Calculated properties

MnNi2Be2 in P4mm, tetragonal by DFT-r2SCAN -> mean atomic volume 9.7 Å^3/atom
NaYCu2O4 in P4/mmm, tetragonal by DFT-HSE06 -> maximum local moment m_max 0.65 μB, μ_0M 0.00 T
CaSiF6 in Fm-3m by DFT-PBEsol (remark: doubtful) -> hole effective mass (harmonic mean over directions) 4.688 m_0
Ca2Pd2Cd in Immm, orthorhombic by DFT-r2SCAN -> room-temperature resistivity 8.2 micro-ohm cm
KZnP in P63/mmc, hexagonal by derived from G₀W₀@HSE06 -> one-shot GW bandgap correction ΔE_g on top of HSE06 0.38 eV
A15 Ti3Hg in Pm-3n by DFT-PBEsol -> computed band gap E_g 0.00 eV
CuCoF6 in R-3, rhombohedral by DFT-r2SCAN -> mass per unit volume 4.64 g/cm^3, formation energy with respect to competing phases -16 meV atom⁻¹, atomization energy per atom 3.65 eV/atom
W4CoSi in I422, tetragonal by DFT-r2SCAN -> maximum local moment m_max 0.54 μB, μ_0M 0.11 T, abs((N_↑ − N_↓)/(N_↑ + N_↓)) at E_F 23 %, min(E_non-FM) − E_FM 2 meV per magnetic atom
Na4Si5N8 in C2, monoclinic by DFT-r2SCAN -> net magnetic moment μ 0.00 μB/atom
LiAuBi in F-43m, cubic by PBEsol with the coupling to phonons -> Sommerfeld coefficient 3.70 mJ/(mol K²)
LaIn2 in P63/mmc, hexagonal by DFT-r2SCAN (remark: doubtful) -> heat of formation -0.66 eV/atom
w-AlN by DFT-PBEsol (remark: without LO-TO splitting) -> highest Γ-point phonon frequency 715 cm^-1; vs experiment: AlN (F-43m): highest zone-centre phonon = 646 cm⁻¹ (film, infrared spectroscopic ellipsometry)